{"compound": "ordered Sr0.5Ca0.5O", "space_group": "R-3m, No. 166", "method": "r2SCAN", "bulk over shear modulus": 1.53, "longitudinal sound speed [km/s]": 6.72, "transverse sound speed [km/s]": 3.97, "mean sound speed [km/s]": 4.40, "Debye temperature [K]": 526, "minimum lattice thermal conductivity [W/(m K)]": 1.3}
{"compound": "GaRh4Mg3", "space_group": "P4/mmm, No. 123", "method": "r2SCAN", "remark": "metallic, and in good metals electrons carry most of the heat", "bulk over shear modulus": 1.90, "longitudinal sound speed [km/s]": 5.58, "transverse sound speed [km/s]": 3.11, "mean sound speed [km/s]": 3.46, "Debye temperature [K]": 424, "minimum lattice thermal conductivity [W/(m K)]": 1.1}
{"compound": "niobium(IV) oxide (NbO2)", "space_group": "C2, No. 5", "method": "r2SCAN", "remark": "metallic, and in good metals electrons carry most of the heat", "bulk over shear modulus": 2.25, "longitudinal sound speed [km/s]": 6.65, "transverse sound speed [km/s]": 3.51, "mean sound speed [km/s]": 3.93, "Debye temperature [K]": 499, "minimum lattice thermal conductivity [W/(m K)]": 1.4, "observed": "NbO2 (I41/a): Debye temperature = 597 K (from elastic constants, from low-temperature ultrasonic elastic constants); NbO2 (tetragonal, I41/a): longitudinal speed of sound = 7.877 km/s (298 K, Hill average from single-crystal constants, ultrasonic pulse), transverse speed of sound = 4.041 km/s (296 K, Hill average from single-crystal constants, ultrasonic pulse)"}
{"compound": "NbTaCSe2", "space_group": "P3m1, No. 156", "method": "r²SCAN+rVV10", "remark": "metallic, and in good metals electrons carry most of the heat", "bulk over shear modulus": 1.47, "longitudinal sound speed [km/s]": 4.00, "transverse sound speed [km/s]": 2.39, "mean sound speed [km/s]": 2.65, "Debye temperature [K]": 304, "minimum lattice thermal conductivity [W/(m K)]": 0.73}
{"compound": "PdSnSe4", "space_group": "P2/m", "method": "r²SCAN+rVV10", "remark": "metallic, and in good metals electrons carry most of the heat", "bulk over shear modulus": 1.88, "longitudinal sound speed [km/s]": 3.24, "transverse sound speed [km/s]": 1.81, "mean sound speed [km/s]": 2.01, "Debye temperature [K]": 210, "minimum lattice thermal conductivity [W/(m K)]": 0.47}
{"compound": "Zn2Pd7Sr3", "space_group": "R-3m, No. 166", "method": "r2SCAN", "remark": "metallic, and in good metals electrons carry most of the heat", "bulk over shear modulus": 2.49, "longitudinal sound speed [km/s]": 4.22, "transverse sound speed [km/s]": 2.16, "mean sound speed [km/s]": 2.42, "Debye temperature [K]": 268, "minimum lattice thermal conductivity [W/(m K)]": 0.66}
{"compound": "HfZnGe", "space_group": "I4/mmm", "method": "r2SCAN", "remark": "metallic, and in good metals electrons carry most of the heat", "bulk over shear modulus": 2.05, "longitudinal sound speed [km/s]": 4.43, "transverse sound speed [km/s]": 2.41, "mean sound speed [km/s]": 2.68, "Debye temperature [K]": 311, "minimum lattice thermal conductivity [W/(m K)]": 0.78}
{"compound": "ThLiKS3", "space_group": "Cmcm, No. 63", "method": "r²SCAN+rVV10", "bulk over shear modulus": 1.73, "longitudinal sound speed [km/s]": 3.81, "transverse sound speed [km/s]": 2.17, "mean sound speed [km/s]": 2.42, "Debye temperature [K]": 245, "minimum lattice thermal conductivity [W/(m K)]": 0.53}
{"compound": "GaPdNiF6", "space_group": "C2/c, No. 15", "method": "r²SCAN+U", "bulk over shear modulus": 3.30, "longitudinal sound speed [km/s]": 4.05, "transverse sound speed [km/s]": 1.88, "mean sound speed [km/s]": 2.12, "Debye temperature [K]": 266, "minimum lattice thermal conductivity [W/(m K)]": 0.77}
{"compound": "TbSeO3Cl", "space_group": "Pnma, No. 62", "method": "r2SCAN", "bulk over shear modulus": 2.01, "longitudinal sound speed [km/s]": 3.88, "transverse sound speed [km/s]": 2.13, "mean sound speed [km/s]": 2.37, "Debye temperature [K]": 266, "minimum lattice thermal conductivity [W/(m K)]": 0.64}
{"compound": "RbZnO", "space_group": "Immm", "method": "r²SCAN+rVV10", "bulk over shear modulus": 3.20, "longitudinal sound speed [km/s]": 3.43, "transverse sound speed [km/s]": 1.61, "mean sound speed [km/s]": 1.81, "Debye temperature [K]": 186, "minimum lattice thermal conductivity [W/(m K)]": 0.44}
{"compound": "Y2FeIrSi2", "space_group": "P-4m2", "method": "r2SCAN", "remark": "metallic, and in good metals electrons carry most of the heat", "bulk over shear modulus": 1.59, "longitudinal sound speed [km/s]": 5.20, "transverse sound speed [km/s]": 3.04, "mean sound speed [km/s]": 3.38, "Debye temperature [K]": 381, "minimum lattice thermal conductivity [W/(m K)]": 0.90}